According to DFT-r2SCAN, Mg12Y (I4/mmm) has a ρλ along the worst axis of 22.2 ×10⁻¹⁶ Ω m².
According to DFT-r2SCAN, CuNiSiSr (P-3m1) has an optical absorption per unit volume of a small spherical particle in water between 400 and 700 nm of 28 μm²/μm³ and an optical absorption per unit volume of a small spherical particle in water between 700 and 1350 nm of 5.8 μm²/μm³.
At the DFT-r2SCAN level, Ba2Ge4O13Y2 (C2/c) shows a calculated band gap of 4.39 eV.
According to r2SCAN+rVV10, Li2ZnSnSe4 (Pc) has an incompressibility of 37 GPa.
According to PBE+D3, xenotime O4PTm has an average volume per atom of 11.6 Å3/atom. Experimentally, it has a volume of 11.62 Å³/atom (diffraction).
According to DFT-r2SCAN, AlCuGeS4 (I-4) (evaluated at temperature T = 300 K) has a lattice thermal conductivity κL of 9.3 W m⁻¹ K⁻¹, a lattice thermal conductivity without isotope scattering of 9.5 W m⁻¹ K⁻¹, a lattice contribution to the thermal conductivity with 100 nm grains of 3.7 W m⁻¹ K⁻¹, a thermal diffusivity of the lattice of 5.3 mm²/s, an isochoric volumetric heat capacity of 1.77 MJ/(m³ K) and a Cv-weighted anharmonic phonon linewidth as % of frequency of 1.6.
At the DFT-r2SCAN level, AgAlBa2Zn2 (Ibam) shows an EFG Vzz (Ba) of 2.48 ×10²¹ V/m², a Ba quadrupolar asymmetry parameter ηQ of 0.11, a magnitude of the Ba quadrupole coupling constant of 14.2 MHz, a highest nuclear quadrupole resonance frequency of barium of 7.09 MHz, an EFG Vzz (Ag) of 4.73 ×10²¹ V/m² and an Ag quadrupolar asymmetry parameter ηQ of 0.45.
According to PET-MAD-S 1.6 (machine-learned potential), NbIr2Al (Fm-3m) (remark: without LO-TO splitting) has a highest-frequency Γ mode without LO–TO splitting of 252 1/cm.
At the DFT-PBEsol level, InGa2Bi3 (I-4m2) (remark: metallic, and in good metals electrons carry most of the heat; the lattice part leaves out scattering by electrons, so may be too high) shows a frequency of the lowest Γ-point optical mode (negative values denote imaginary frequencies) of 25.34 1/cm, an average κL at 300 K of 4.242 W m⁻¹ K⁻¹, a lattice thermal conductivity κL along c at 300 K of 3.989 W m⁻¹ K⁻¹ and an orientation-averaged phonon thermal conductivity at 300 K for isotopically pure material of 4.252 W m⁻¹ K⁻¹.
According to DFT-r2SCAN, Au3Ga2Pd2 (C2/m) (remark: metallic, and in good metals electrons carry most of the heat) has a B/G ratio of 6.94, a longitudinal wave velocity of 3.31 km/s, a transverse speed of sound of 1.15 km/s, an average speed of sound of 1.31 km/s, a TD of 154 K and a κ_min of 0.49 W m⁻¹ K⁻¹.
At the HSE06 + SOC level, In0.4375Ga0.5625Sb/InAs0.375Sb0.625 on InAs0.375Sb0.625(001) (remark: a layer has next to no gap) shows a conduction band offset ΔEc (positive if lower in the first layer) of -0.295 eV, a valence band offset ΔEv (positive if lower in the second layer) of 0.161 eV, a calculated band gap of the first layer of 0.108 eV and a calculated band gap of the second layer of -0.0267 eV.
At the DFT-r2SCAN level, Cu2Mg3Ni (Cmmm) shows a Ni 3d PDOS per atom integrated over occupied states of 9.1, an occupied Ni 3d band centre relative to EF of -1.48 eV, a Cu 3d PDOS per atom integrated over occupied states of 9.9 and an occupied Cu 3d band centre relative to EF of -3.20 eV.
At the r2SCAN shifted to the HSE06 gap level, Cu3O6W (Pa-3) shows a lowest photon energy with direct absorption coefficient α_dir ≥ 10 μm⁻¹ of 3.56 eV, a direct-transition absorption coefficient α(589 nm) of 0.00 per μm and a photovoltaic efficiency limit of a 0.5 μm film from direct optical transitions of 1.2 %.
According to r2SCAN+U, Br6Cs2NaU (Fm-3m) has a highest nuclear quadrupole resonance frequency of bromine of 23.3 MHz.
According to diffusion Monte Carlo on cohesion (with LDA's fixed nodes, against r2SCAN), Ca2Cl5Na (Cmcm) has a DMC correction to E_coh of -0.03 eV per atom.
At the r2SCAN + SOC level, CMn2ScSi (Cmcm) shows a net spin magnetization of 0.59 T.